Simulation summary

Formula & Space group & System & experiment & Functional & Remark & Result \\
\hline
barium lead zirconium oxide (BaPbZr2O6) & #25 & - & - & BLYP & - & bulk modulus 112 GPa \\
Nb-Ir compound Nb3Ir & #223 & - & volume 16.92 Å³/atom (diffraction) & SevenNet-l3i5 (machine-learned potential) & - & volume 17.4 Å³/atom \\
rocksalt calcium sulphide & #225 & - & smallest direct gap 5.34 eV (NaCl structure, 2 K, at X), density 2.58 g/cm³ (oldhamite, cubic) & HSE06 & - & calculated least direct gap 4.32 eV; density 2.59 g/cm³; energy above competing phases -379 meV/atom \\
NaLiN2O6 & #148 & - & - & GW (G₀W₀@PBE) & - & calculated band gap 6.89 eV \\
Ge2As2Te5 & #8 & - & - & r²SCAN+rVV10 & - & net magnetic moment 0.00 μB/atom \\
barium tin nitride (Ba3SnN) & #194 & - & - & r²SCAN, from the Fermi surface & - & mean plasma frequency 2.07 eV \\
Mn-Os-Ir compound MnOsIr3 & #8 & double counting: fixed, kelvin: 600 & - & PBEsol+DMFT at 600 K with a fixed double counting & - & magnetic ions' share of the states at the poorer edge of the gap by DMFT, taken as 0 if there is no gap or a wide band sets it 0.0 % \\
Rb2CaSnPo4 & #121 & temperature: 300 & - & PET-MAD, anharmonic (SCPH), static frequency at 300 K, on a structure that the potential relaxed and DFT didn't & - & static frequency of the lowest optical mode at Γ at 300 K by SCPH in a learned potential 31 cm⁻¹ \\
La2Pt & I4/mcm & no spin & - & r2SCAN & - & density 8.86 g/cm³; cohesive energy 5.32 eV/atom; states at Fermi level 1.007 per eV per atom \\
Sr3Fe2O4Cl2 & I4/mmm & - & - & r2SCAN & - & net magnetic moment 0.00 μB/atom \\
sodium bismuth zinc oxide (Na3BiZn2O6) & #12 & - & - & r2SCAN & - & bulk modulus 105 GPa \\
AgTeSe & #164 & - & - & r²SCAN+rVV10 & - & share of sunlight that a flat surface absorbs 20 %; plasmonic quality −ε1/ε2 at 633 nm 1.19; reflectance at 633 nm 81 %; transmittance of daylight through a film 10 nm thick 18 %; contrast of the reflectance between polarisations at 633 nm 2 points; mean ε2 of the transitions between bands from 800 to 2500 nm 73.0 \\
molybdenum tetrachloride (MoCl4) & #13 & double counting: following, kelvin: 600 & - & PBEsol+DMFT at 600 K & - & magnetic ions' share of the states at the poorer edge of that gap 0.0 % \\
rock-salt SrTe & Fm-3m & - & - & rev-vdW-DF2 & - & shear modulus (Hill average) 21.83 GPa; Young's modulus (Hill average) 54.05 GPa; elastic constant C11 83.98 GPa; elastic constant C12 9.58 GPa; elastic constant C44 15.05 GPa \\
zircon-type lutetium orthovanadate & - & - & - & WC & doubtful: it includes the strain energy of another functional's geometry & formation energy -3.12 eV/atom \\
GeSi3O8 & #115 & - & - & PBE & - & mean electron effective mass 0.58 m_e \\
KB2PO6 & #9 & - & - & r²SCAN+rVV10 & - & static dielectric constant 5.0 \\
L10 PdAu & #123 & (110) surface, 6.0 Å film & - & PBE & - & work function 5.34 eV \\
indium gallium nitride (InGaN2) & #156 & - & - & PBEsol & without LO-TO splitting & highest zone-center phonon frequency 646 cm-1 \\
P-gold monobromide & - & - & - & r2SCAN & - & hole mass in the heaviest direction 17.84 mₑ; holes' distance to the next band at their edge 0.00 eV; electrons' least distance to the next band, among the states near their edge 0.89 eV; holes' least distance to the next band, among the states near their edge 0.00 eV; mean electron mass within the layers in r2SCAN 0.69 mₑ \\
GeSi2 & P3m1 & - & - & PET-OMAD-S (machine-learned potential) & without LO-TO splitting & highest zone-center phonon frequency 481 cm-1 \\
gallium aluminum sulfide (GaAlS3) & #12 & - & - & r2SCAN & - & lattice constant a 15.37 Å; lattice constant b 3.616 Å; lattice constant c 6.980 Å; density 3.388 g/cm³; mean distance to the nearest neighbour 2.293 Å; β of the conventional cell 102.8 ° \\
indium scandium nitride (InScN2) & #156 & +2% uniaxial strain along [1-100], other dimensions held & - & GW (G₀W₀@LDA) & - & calculated band gap 2.14 eV \\
Al4P3As & #160 & - & - & PET-MAD-S 1.6 (machine-learned potential) & - & elastic constant C44 39.98 GPa; Poisson's ratio (Hill average) 0.253; Vickers hardness (empirical estimate) 6.853 GPa; longitudinal speed of sound in a polycrystal 7.109 km/s; transverse speed of sound in a polycrystal 4.090 km/s; elastic Debye temperature 489.4 K \\